DFT results

compound	symmetry	system	method	result	experimental value
SmMg2Si2	P4/mmm	-	r2SCAN, quasi-harmonic to first order, at constant pressure, with the electrons' part, if any	r2SCAN isobaric heat capacity at 300 K 115.5 J/(mol K)	-
H3PdYb	Pm-3m	-	DFT (r2SCAN)	phonon entropy Sph(50 K) 15.5 J/(mol K); phonon entropy Sph(100 K) 40.0 J/(mol K); phonon entropy Sph(200 K) 75.5 J/(mol K); phonon entropy Sph(298 K) 102.5 J/(mol K); phonon entropy Sph(600 K) 166.5 J/(mol K); phonon entropy Sph(1000 K) 223.0 J/(mol K)	-
CaLa3Si8	P-4m2	-	DFT (r2SCAN)	convex hull distance ΔE_hull 3 meV atom⁻¹; E_coh per atom 4.90 eV atom⁻¹; DOS at EF 0.38 per eV per atom; bare electronic specific heat coefficient γ 10.7 mJ/(mol K²); theoretical density 4.36 g/cm3	-
Co3Cu2Ni2	R3m	-	PBEsol+DMFT	Sommerfeld coefficient γ 104.65 mJ/(mol K²)	-
MgFeNi2C	P4/mmm	-1.5% uniaxial strain along [100]	PBEsol+DMFT	Sommerfeld coefficient γ 7.095 mJ/(mol K²)	-
diamond cubic Si	Fd-3m	-	DFT (r2SCAN)	phonon entropy Sph(50 K) 0.7 J/(mol K); phonon entropy Sph(100 K) 3.7 J/(mol K); phonon entropy Sph(200 K) 11.5 J/(mol K); phonon entropy Sph(298 K) 18.6 J/(mol K); phonon entropy Sph(600 K) 34.0 J/(mol K); phonon entropy Sph(1000 K) 46.2 J/(mol K)	standard entropy = 18.8 J/(mol K) (298.15 K, evaluated compilation)
Cu2RuSc8	C2/m	-	DFT (r2SCAN)	convex hull distance ΔE_hull 0.0 meV atom⁻¹; E_coh per atom 4.47 eV atom⁻¹; DOS at EF 0.43 per eV per atom; bare electronic specific heat coefficient γ 11.0 mJ/(mol K²); theoretical density 4.39 g/cm3	-
Ag6AuSn2	C2/c	-	DFT (r2SCAN)	convex hull distance ΔE_hull 74 meV atom⁻¹; E_coh per atom 2.98 eV atom⁻¹; DOS at EF 0.28 per eV per atom; bare electronic specific heat coefficient γ 5.94 mJ/(mol K²); theoretical density 10.47 g/cm3; heat of formation with spin-orbit effects included 0.044 eV atom⁻¹	-
Mg3AuGa3Ge2	P-62m	-	DFT (r2SCAN)	convex hull distance ΔE_hull 40 meV atom⁻¹; E_coh per atom 2.98 eV atom⁻¹; DOS at EF 0.23 per eV per atom; bare electronic specific heat coefficient γ 4.95 mJ/(mol K²); theoretical density 6.32 g/cm3; heat of formation with spin-orbit effects included -0.236 eV atom⁻¹	-
tusionite (B2MnO6Sn)	-	-	r2SCAN+U	phonon entropy Sph(50 K) 6 J/(mol K); phonon entropy Sph(100 K) 30 J/(mol K); phonon entropy Sph(200 K) 90 J/(mol K); phonon entropy Sph(298 K) 145 J/(mol K); phonon entropy Sph(600 K) 275 J/(mol K); phonon entropy Sph(1000 K) 389 J/(mol K)	-
Mo2O8W	P-3m1	biaxial ε∥ = +3%, (001) plane	PBEsol+DMFT	Sommerfeld coefficient γ 11.98 mJ/(mol K²)	-
CoAu2F8	C2/m	-	r2SCAN+U+rVV10	convex hull distance ΔE_hull 131 meV atom⁻¹; DOS at EF 0.15 per eV per atom; bare electronic specific heat coefficient γ 3.7 mJ/(mol K²); theoretical density 7.11 g/cm3; heat of formation with spin-orbit effects included -1.391 eV atom⁻¹	-